{"formula": "Ir2ZnGe", "sg": "Fm-3m", "xc": "DFT (PBEsol)", "ΔH_f [eV/atom]": -0.20}
{"formula": "Sr2Mg3Ga2", "sg": "C2/m", "xc": "r2SCAN meta-GGA", "ΔH_f [eV/atom]": -0.28}
{"formula": "SrRuZnH6", "sg": "R3m", "xc": "PET-OMat-S+D3(BJ) (machine-learned potential)", "ΔH_f [eV/atom]": -0.30}
{"formula": "Ba2Pt3AgSi4", "sg": "P-4m2", "xc": "r2SCAN meta-GGA", "ΔH_f [eV/atom]": -0.71}
{"formula": "ordered Ga0.75Al0.25Sb0.25As0.75", "sg": "#6", "xc": "LAK", "remark": "doubtful: it includes the strain energy of another functional's geometry", "ΔH_f [eV/atom]": -0.41}
{"formula": "ordered Cd0.2Hg0.8Se0.2S0.4Te0.4", "sg": "#8", "xc": "HSE06 hybrid DFT", "ΔH_f [eV/atom]": -0.33}
{"formula": "BiMgVO5", "sg": "P21/c", "xc": "r2SCAN+rVV10", "ΔH_f [eV/atom]": -2.40}
{"formula": "SnSe", "sg": "Pmn21", "xc": "r2SCAN meta-GGA", "ΔH_f [eV/atom]": -0.42, "measured": "SnSe (Pnma): formation enthalpy = -21.5 kcal/mol (298 K)"}
{"formula": "CaY2O4", "sg": "#62", "xc": "r2SCAN meta-GGA", "ΔH_f [eV/atom]": -3.62}
{"formula": "Rb2AgU3Se8", "sg": "#8", "xc": "r2SCAN+rVV10", "ΔH_f [eV/atom]": -1.33}
{"formula": "Cs3CuBr5", "sg": "I422", "xc": "r2SCAN+U+rVV10", "ΔH_f [eV/atom]": -1.52}
{"formula": "Fe17InO24", "sg": "#44", "xc": "r2SCAN+U", "ΔH_f [eV/atom]": -1.65}
{"formula": "FeO", "sg": "Fm-3m", "xc": "BLYP", "ΔH_f [eV/atom]": -0.97, "measured": "formation enthalpy = -272 kJ/mol (wüstite, 298.15 K, actual composition about Fe0.95O)"}
{"formula": "Ag4CuNCl2", "sg": "Immm", "xc": "HSE06 hybrid DFT", "remark": "doubtful: it includes the strain energy of another functional's geometry", "ΔH_f [eV/atom]": 0.01}
{"formula": "yuanjiangite (AuSn)", "xc": "RPA@r2SCAN", "ΔH_f [eV/atom]": -0.12, "measured": "formation enthalpy = -0.158 eV/atom (hexagonal, 298 K)"}
{"formula": "TaPt8Ga2", "sg": "C2/m", "xc": "r2SCAN meta-GGA", "ΔH_f [eV/atom]": -0.55}
{"formula": "CaGaAlSe4", "sg": "#125", "xc": "r2SCAN+rVV10", "ΔH_f [eV/atom]": -1.27}
{"formula": "C2H7NO2S", "sg": "#14", "xc": "r2SCAN+rVV10", "ΔH_f [eV/atom]": -0.43}
{"formula": "HfTaMoS6", "sg": "#146", "xc": "MACE-MPA-0 (machine-learned potential)", "remark": "doubtful: it includes the strain energy of another functional's geometry", "ΔH_f [eV/atom]": -1.04}
{"formula": "KCeMgBr6", "sg": "P-31c", "xc": "r2SCAN+U", "ΔH_f [eV/atom]": -2.00}
{"formula": "ScRh3Ge", "sg": "P4/nmm", "xc": "r2SCAN meta-GGA", "ΔH_f [eV/atom]": -0.57}
{"formula": "Ca3Ag2", "sg": "P4/mbm", "xc": "r2SCAN meta-GGA", "ΔH_f [eV/atom]": -0.27}
{"formula": "Ca4BiTe2Br", "sg": "#139", "xc": "PBEsol+D3", "ΔH_f [eV/atom]": -1.64}
{"formula": "CaCuScTe2S", "sg": "#63", "xc": "r2SCAN meta-GGA", "ΔH_f [eV/atom]": -1.40}
{"formula": "TaV5Ru6", "sg": "Cmmm", "xc": "r2SCAN meta-GGA", "ΔH_f [eV/atom]": -0.31}
{"formula": "PN2F5", "sg": "P1", "xc": "PET-MAD-S 1.6+D3(BJ) (machine-learned potential)", "ΔH_f [eV/atom]": -2.11}
{"formula": "Nb3B2", "sg": "#127", "xc": "MACE-MPA-0 (machine-learned potential)", "ΔH_f [eV/atom]": -0.65}
{"formula": "Zr2AgAl3", "sg": "#166", "xc": "r2SCAN meta-GGA", "ΔH_f [eV/atom]": -0.50}
{"formula": "C18H38N4O7", "sg": "#5", "xc": "r2SCAN+rVV10", "ΔH_f [eV/atom]": -0.40}
{"formula": "Nd2CoRuSi2", "sg": "#115", "xc": "r2SCAN meta-GGA", "ΔH_f [eV/atom]": -0.74}
{"formula": "Ca4N2ClI", "sg": "P-6m2", "xc": "HSE06 hybrid DFT", "ΔH_f [eV/atom]": -1.42}
{"formula": "D023 HfAl3", "sg": "I4/mmm", "xc": "MS2", "ΔH_f [eV/atom]": -0.41, "measured": "formation enthalpy = -148 kJ/mol (at 300 K, by direct drop calorimetry)"}